formula & symmetry & system & functional & remark & result & expt. \\
\hline
rhombohedral tungsten(IV) sulfide & - & at a pressure of 1.5 GPa & PET-OMat-S+D3(BJ) (machine-learned potential) & - & average lattice thermal conductivity at 300 K 126.5 W/mK; lattice thermal conductivity perpendicular to the c axis at 300 K 187.6 W/mK; c-axis lattice thermal conductivity at 300 K 4.378 W/mK; mean κ$_{lat}$ of the monoisotopic crystal at T = 300 K 175.8 W/mK & WS2 (P63/mmc) at ambient pressure: thermal conductivity = 53 W/(m K) (bilayer), thermal conductivity = 124 W/(m K) (in the basal plane, 295 K), thermal conductivity = 2.9 W/(m K) (along c, 295 K, frequency-domain thermoreflectance) \\
AuCuGe & P4/nmm & - & r²SCAN & - & DOS at E$_{F}$ with SOC 0.34 per eV per atom & - \\
Ga$_{4}$HgSb$_{4}$Te & R3m & - & r2SCAN + SOC & The undoped crystal's own electrons and holes change the coefficient by 10 μV/K or more up to 10¹⁸ per cm³ at 300 K, up to 10¹⁹ at 600 K and up to 10¹⁹ at 900 K, and the second set's often at heavier doping and lower temperature too. Those values, of which some even have their sign reversed, hang on the gap, and on giving electrons and holes the same relaxation time. r2SCAN can close a real gap. HSE06 gives these bands a gap of 0.34 eV & electrical conductivity per relaxation time σ/τ of the undoped material at 300 K 0.25 ×10¹⁸ per Ω m s; electrical conductivity per relaxation time σ/τ of the undoped material at 600 K 0.74 ×10¹⁸ per Ω m s; electrical conductivity per relaxation time σ/τ of the undoped material at 900 K 1.8 ×10¹⁸ per Ω m s & - \\
PuBaF$_{5}$ & P4/mmm & - & r²SCAN & - & atomic volume 15 Å3/atom & - \\
CsBC & P6$_{3}$/mmc & - & r²SCAN & - & threshold energy for strong absorption (10 per micrometer) 1.032 eV; spectral reflectance at 589 nm 27.94 %; Im(ñ) at 589 nm 1.022; Im(ñ) at 193 nm 0.786 & - \\
FeTaLiGe & F$\bar{4}$3m & - & r²SCAN & - & m$_{e}$* 0.45 m_e & - \\
In$_{3}$TlBa$_{4}$Sb$_{4}$ & Cm & - & GGA-PBEsol & doubtful & orientationally averaged electronic relative permittivity ε$_{r}$,∞ 15.43; isotropically averaged refractive index n(λ → ∞) 3.928 & - \\
AlGa$_{3}$N$_{4}$ & Cm & at a temperature of 600 K & r²SCAN & - & median mean free path Λ of thermal energy carriers 210 nm; median phonon group velocity (heat-carrying modes) 4.2 km/s; median relaxation time of heat-carrying phonons 45 ps & - \\